Computed values

We ran r2SCAN on trigonal Th$_{2}$ZrN$_{3}$ (space group P-3m1) and found that its volume is 15.3 Å³/atom.

When tetragonal NbW$_{5}$Ta$_{2}$ (space group I4/mmm) is calculated with rMS-RPBEl, the volume is 16.4 Å³/atom.

We ran r2SCAN on orthorhombic In$_{2}$AlBN$_{4}$ (space group Amm2) and found that its volume is 11.5 Å³/atom.

We ran PBEsol on orthorhombic Cs$_{2}$Rb$_{2}$Br$_{3}$I (space group Cmmm) and found that its volume is 45.7 Å³/atom.

We ran r²SCAN+rVV10 on C6H8ClNO3 (space group P21/c) and found that its volume is 10.0 Å³/atom. In the lab, it shows a volume of 10.65 Å³/atom (298 K, diffraction).

When CaNi2Cu3 (space group P6/mmm) is calculated with r2SCAN, the volume is 14.0 Å³/atom.

We ran r2SCAN on orthorhombic TiNb$_{2}$Mo (space group Immm) and found that its volume is 17.1 Å³/atom.

When Mg2Cd3ZnO6 (space group C2) is calculated with HSE06, the volume is 17.0 Å³/atom.

When tetragonal Ca$_{2}$MgF$_{6}$ (space group P4$_{2}$/mnm) is calculated with r2SCAN, the volume is 14.0 Å³/atom.

We ran r²SCAN+U on monoclinic Mn$_{6}$O$_{11}$F (space group C2) and found that its volume is 9.5 Å³/atom.

When rhombohedral LaCrH$_{6}$ (space group R-3m) is calculated with MACE-MPA-0 (machine-learned potential) (remark: not the ground state), the volume is 9.3 Å³/atom.

We ran r2SCAN on tetragonal ScRh$_{4}$Ge$_{6}$ (space group I-42m) and found that its volume is 17.1 Å³/atom.